First-principles data

trigonal ordered Al$_{0.5}$Ga$_{0.5}$N [P3m1] (at 3 GPa) was studied in r²SCAN, where its average volume per atom equals 10.8 Å^3/atom. RbLiMoO4 [P31c] (-0.5% biaxial strain in the (0001) plane) was studied in MACE-MPA-0+D3(BJ) (machine-learned potential), where its average volume per atom equals 18.2 Å^3/atom. Experiment gives MnNi (Pm-3m) a volume of 13.23 Å³/atom (diffraction). B2 MnNi [Pm-3m] was studied in PET-OMat-S (machine-learned potential), where its average volume per atom equals 12.4 Å^3/atom. trigonal Ca$_{2}$Au$_{2}$AsBi [P3m1] was studied in HSE06, where its average volume per atom equals 24.4 Å^3/atom. Within r²SCAN, orthorhombic InTa$_{3}$B$_{3}$ [Imma] is found to have an average volume per atom of 13.2 Å^3/atom. Within r²SCAN, monoclinic Ti$_{2}$Se$_{3}$ [Cc] is found to have an average volume per atom of 20.3 Å^3/atom. Within PET-OMAD-S (machine-learned potential), tetragonal AlRh$_{2}$Nb [P4/mmm] is found to have an average volume per atom of 14.3 Å^3/atom. hexagonal Ga$_{3}$PtMg$_{3}$Ge$_{2}$ [P$\bar{6}$2m] was studied in r2SCAN+rVV10, where its average volume per atom equals 17.4 Å^3/atom. orthorhombic PdCoNb [Imm2] was studied in PET-OMat-S (machine-learned potential) (remark: doubtful), where its average volume per atom equals 14.8 Å^3/atom. Experiment gives Co3GdB2 (P6/mmm) a volume of 11.15 Å³/atom (diffraction). Within r²SCAN, hexagonal Co$_{3}$GdB$_{2}$ [P6/mmm] is found to have an average volume per atom of 10.9 Å^3/atom. As measured, Bi2GaLa (P6/mmm) has a volume of 29.10 Å³/atom (295 K, diffraction). hexagonal Bi$_{2}$GaLa [P6/mmm] was studied in r2SCAN+rVV10, where its average volume per atom equals 29.2 Å^3/atom. A random alloy of Ta1.25Nb3.75Si3 [I4/mcm] was studied in r²SCAN, where its average volume per atom equals 16.0 Å^3/atom. orthorhombic Ag$_{3}$SbS$_{4}$ [Pmn2$_{1}$] was studied in r²SCAN, where its average volume per atom equals 24.2 Å^3/atom. cubic Rb2KP [F-43m] was studied in LAK, where its average volume per atom equals 33.2 Å^3/atom. C7H11Cl4N2Sb [C2/c] was studied in r2SCAN+rVV10, where its average volume per atom equals 12.2 Å^3/atom. tetragonal AgMgCa$_{4}$ [P4/mmm] was studied in r²SCAN, where its average volume per atom equals 33.0 Å^3/atom.